Calculated properties

Within r²SCAN+rVV10, zinc telluride (ZnTe) in No. 136 is found to have a mean atomic volume of 29.6 Å3/atom. In the lab, ZnTe (F-43m) shows a volume of 28.22 Å³/atom (diffraction).
the Tm-Mg-Ag compound TmMgAg4 in No. 216 was studied in r2SCAN meta-GGA (remark: 4f moments left out), where its net magnetization equals 0.00 Bohr magnetons per atom.